Simulation summary

r²SCAN predicts that orthorhombic AlAsTe (Pca2_1, orthorhombic) (at a temperature of 300 K) has a κ_L of 5.4 W m⁻¹ K⁻¹, a lattice thermal conductivity κ_pure of isotopically pure material of 5.5 W m⁻¹ K⁻¹, a lattice thermal conductivity of a polycrystal with 100 nm grains of 3.6 W m⁻¹ K⁻¹, a lattice thermal diffusivity of 3.2 mm²/s, a C_V per unit volume of 1.67 MJ/(m³ K) and a heat-capacity-weighted anharmonic phonon linewidth as a percentage of frequency of 1.3.
r²SCAN gives monoclinic K3LiIrO4 (C2/c, monoclinic) (at a temperature of 300 K) a κ_L of 1.5 W m⁻¹ K⁻¹, a lattice thermal conductivity κ_pure of isotopically pure material of 1.6 W m⁻¹ K⁻¹, a lattice thermal conductivity of a polycrystal with 100 nm grains of 1.4 W m⁻¹ K⁻¹, a lattice thermal diffusivity of 0.74 mm²/s, a C_V per unit volume of 2.09 MJ/(m³ K) and a heat-capacity-weighted anharmonic phonon linewidth as a percentage of frequency of 4.5.
r2SCAN+rVV10 gives ZnIn2Se2S2 (P1) (at 300 K) a κ_L of 6.0 W m⁻¹ K⁻¹, a lattice thermal conductivity κ_pure of isotopically pure material of 6.1 W m⁻¹ K⁻¹, a lattice thermal conductivity of a polycrystal with 100 nm grains of 3.1 W m⁻¹ K⁻¹, a lattice thermal diffusivity of 3.9 mm²/s, a C_V per unit volume of 1.53 MJ/(m³ K) and a heat-capacity-weighted anharmonic phonon linewidth as a percentage of frequency of 1.3.
r²SCAN predicts that GdBiO4 (C2/c) (at 300 K) has a κ_L of 4.5 W m⁻¹ K⁻¹, a lattice thermal conductivity κ_pure of isotopically pure material of 4.5 W m⁻¹ K⁻¹, a lattice thermal conductivity of a polycrystal with 100 nm grains of 3.1 W m⁻¹ K⁻¹, a lattice thermal diffusivity of 1.8 mm²/s, a C_V per unit volume of 2.46 MJ/(m³ K) and a heat-capacity-weighted anharmonic phonon linewidth as a percentage of frequency of 2.5.
r2SCAN+rVV10 predicts that monoclinic hafnium triselenide (HfSe3) (P2_1/m, monoclinic) (at a temperature of 300 K) has a κ_L of 4.5 W m⁻¹ K⁻¹, a lattice thermal conductivity κ_pure of isotopically pure material of 4.6 W m⁻¹ K⁻¹, a lattice thermal conductivity of a polycrystal with 100 nm grains of 3.0 W m⁻¹ K⁻¹, a lattice thermal diffusivity of 2.7 mm²/s, a C_V per unit volume of 1.67 MJ/(m³ K) and a heat-capacity-weighted anharmonic phonon linewidth as a percentage of frequency of 2.2.
r2SCAN+rVV10 predicts that AgMn2InTe4 (I-42m) (at 300 K) has a κ_L of 2.4 W m⁻¹ K⁻¹, a lattice thermal conductivity κ_pure of isotopically pure material of 2.4 W m⁻¹ K⁻¹, a lattice thermal conductivity of a polycrystal with 100 nm grains of 1.3 W m⁻¹ K⁻¹, a lattice thermal diffusivity of 1.9 mm²/s, a C_V per unit volume of 1.25 MJ/(m³ K) and a heat-capacity-weighted anharmonic phonon linewidth as a percentage of frequency of 2.0.
r²SCAN gives tetragonal BaCu4TiO(PO4)4 (P42_12, tetragonal) (at a temperature of 600 K) a κ_L of 1.7 W m⁻¹ K⁻¹, a lattice thermal conductivity κ_pure of isotopically pure material of 1.8 W m⁻¹ K⁻¹, a lattice thermal conductivity of a polycrystal with 100 nm grains of 1.6 W m⁻¹ K⁻¹, a lattice thermal diffusivity of 0.59 mm²/s, a C_V per unit volume of 2.97 MJ/(m³ K) and a heat-capacity-weighted anharmonic phonon linewidth as a percentage of frequency of 3.4.
r2SCAN+U gives FeOF (Pnma) (at 600 K) a κ_L of 3.8 W m⁻¹ K⁻¹, a lattice thermal conductivity κ_pure of isotopically pure material of 3.8 W m⁻¹ K⁻¹, a lattice thermal conductivity of a polycrystal with 100 nm grains of 3.2 W m⁻¹ K⁻¹, a lattice thermal diffusivity of 1.2 mm²/s, a C_V per unit volume of 3.23 MJ/(m³ K) and a heat-capacity-weighted anharmonic phonon linewidth as a percentage of frequency of 6.5.
r²SCAN predicts that Sr3IrO6 (R-3) (at 300 K) has a lattice thermal conductivity along the a axis of 6.0 W m⁻¹ K⁻¹, a b-direction phonon thermal conductivity k_ph of 6.0 W m⁻¹ K⁻¹ and a LTC along the c-axis of 5.0 W m⁻¹ K⁻¹.
r2SCAN+U gives paramontroseite vanadium(IV) oxide (Pnma, orthorhombic) (at a temperature of 300 K) a lattice thermal conductivity along the a axis of 11 W m⁻¹ K⁻¹, a b-direction phonon thermal conductivity k_ph of 18 W m⁻¹ K⁻¹ and a LTC along the c-axis of 7.7 W m⁻¹ K⁻¹. Experimentally, VO2 (P21/c) has a thermal conductivity of 3.5 W/(m K) (polycrystal, 99% dense, 295 K, laser flash).
r2SCAN+rVV10 predicts that rhombohedral MnPt3Se8 (R-3m, rhombohedral) (at a temperature of 300 K) has a κ_L of 24 W m⁻¹ K⁻¹, a lattice thermal conductivity κ_pure of isotopically pure material of 25 W m⁻¹ K⁻¹, a lattice thermal conductivity of a polycrystal with 100 nm grains of 9.8 W m⁻¹ K⁻¹, a lattice thermal diffusivity of 14 mm²/s, a C_V per unit volume of 1.74 MJ/(m³ K) and a heat-capacity-weighted anharmonic phonon linewidth as a percentage of frequency of 0.34.
r2SCAN+U gives monoclinic BaVAs2O8 (P2_1/c, monoclinic) (at a temperature of 600 K) a lattice thermal conductivity along the a axis of 0.87 W m⁻¹ K⁻¹, a b-direction phonon thermal conductivity k_ph of 0.92 W m⁻¹ K⁻¹ and a LTC along the c-axis of 0.96 W m⁻¹ K⁻¹.
r²SCAN gives trigonal ZnPtIrO6 (P-31c, trigonal) (at a temperature of 600 K) a lattice thermal conductivity along the a axis of 3.6 W m⁻¹ K⁻¹, a b-direction phonon thermal conductivity k_ph of 3.6 W m⁻¹ K⁻¹ and a LTC along the c-axis of 1.9 W m⁻¹ K⁻¹.
r²SCAN predicts that Sr2PdHfO6 (P21/c) (at 300 K) has a lattice thermal conductivity along the a axis of 3.9 W m⁻¹ K⁻¹, a b-direction phonon thermal conductivity k_ph of 3.8 W m⁻¹ K⁻¹ and a LTC along the c-axis of 3.8 W m⁻¹ K⁻¹.
r²SCAN predicts that orthorhombic Nd3Si2O8Cl (Pnma, orthorhombic) (at a temperature of 600 K) has a lattice thermal conductivity along the a axis of 2.5 W m⁻¹ K⁻¹, a b-direction phonon thermal conductivity k_ph of 2.0 W m⁻¹ K⁻¹ and a LTC along the c-axis of 2.1 W m⁻¹ K⁻¹.
r2SCAN+rVV10 gives BaAu2GeSe4 (I222) (at 300 K) a lattice thermal conductivity along the a axis of 1.4 W m⁻¹ K⁻¹, a b-direction phonon thermal conductivity k_ph of 0.47 W m⁻¹ K⁻¹ and a LTC along the c-axis of 1.0 W m⁻¹ K⁻¹.
r²SCAN predicts that orthorhombic strontium hafnium oxide (Pnma, orthorhombic) (at a temperature of 300 K) has a κ_L of 4.5 W m⁻¹ K⁻¹, a lattice thermal conductivity κ_pure of isotopically pure material of 4.5 W m⁻¹ K⁻¹, a lattice thermal conductivity of a polycrystal with 100 nm grains of 3.5 W m⁻¹ K⁻¹, a lattice thermal diffusivity of 1.8 mm²/s, a C_V per unit volume of 2.49 MJ/(m³ K) and a heat-capacity-weighted anharmonic phonon linewidth as a percentage of frequency of 2.7. Experiment gives SrHfO3 (Pnma) a thermal conductivity of 5.2 W/(m K) (orthorhombic perovskite, ceramic, 298 K, corrected to 100% density).
r²SCAN gives rhombohedral manganese(II) carbodiimide (MnCN2) (R-3m, rhombohedral) (at a temperature of 600 K) a lattice thermal conductivity along the a axis of 3.5 W m⁻¹ K⁻¹, a b-direction phonon thermal conductivity k_ph of 3.5 W m⁻¹ K⁻¹ and a LTC along the c-axis of 5.7 W m⁻¹ K⁻¹.
r²SCAN gives rhombohedral ScAlCO (R-3m, rhombohedral) (at a temperature of 600 K) a lattice thermal conductivity along the a axis of 8.2 W m⁻¹ K⁻¹, a b-direction phonon thermal conductivity k_ph of 8.2 W m⁻¹ K⁻¹ and a LTC along the c-axis of 7.6 W m⁻¹ K⁻¹.
r2SCAN+rVV10 predicts that rhombohedral LaMg3Sb3 (R-3, rhombohedral) (at a temperature of 300 K) has a lattice thermal conductivity along the a axis of 3.3 W m⁻¹ K⁻¹, a b-direction phonon thermal conductivity k_ph of 3.3 W m⁻¹ K⁻¹ and a LTC along the c-axis of 3.9 W m⁻¹ K⁻¹.
r²SCAN gives orthorhombic CuRhSiS4 (Imma, orthorhombic) (at a temperature of 300 K) a κ_L of 14 W m⁻¹ K⁻¹, a lattice thermal conductivity κ_pure of isotopically pure material of 14 W m⁻¹ K⁻¹, a lattice thermal conductivity of a polycrystal with 100 nm grains of 6.4 W m⁻¹ K⁻¹, a lattice thermal diffusivity of 6.6 mm²/s, a C_V per unit volume of 2.15 MJ/(m³ K) and a heat-capacity-weighted anharmonic phonon linewidth as a percentage of frequency of 1.0.
r²SCAN predicts that rhombohedral Y6RhO12 (R-3, rhombohedral) (at a temperature of 600 K) has a lattice thermal conductivity along the a axis of 2.2 W m⁻¹ K⁻¹, a b-direction phonon thermal conductivity k_ph of 2.2 W m⁻¹ K⁻¹ and a LTC along the c-axis of 2.6 W m⁻¹ K⁻¹.
r2SCAN+U predicts that FeGeO3 clinopyroxene (C2/c) (at 600 K) has a κ_L of 3.8 W m⁻¹ K⁻¹, a lattice thermal conductivity κ_pure of isotopically pure material of 3.8 W m⁻¹ K⁻¹, a lattice thermal conductivity of a polycrystal with 100 nm grains of 3.0 W m⁻¹ K⁻¹, a lattice thermal diffusivity of 1.2 mm²/s, a C_V per unit volume of 3.31 MJ/(m³ K) and a heat-capacity-weighted anharmonic phonon linewidth as a percentage of frequency of 3.8.
r²SCAN gives monoclinic Li4RhSbO6 (C2, monoclinic) (at a temperature of 300 K) a lattice thermal conductivity along the a axis of 3.9 W m⁻¹ K⁻¹, a b-direction phonon thermal conductivity k_ph of 3.8 W m⁻¹ K⁻¹ and a LTC along the c-axis of 3.0 W m⁻¹ K⁻¹.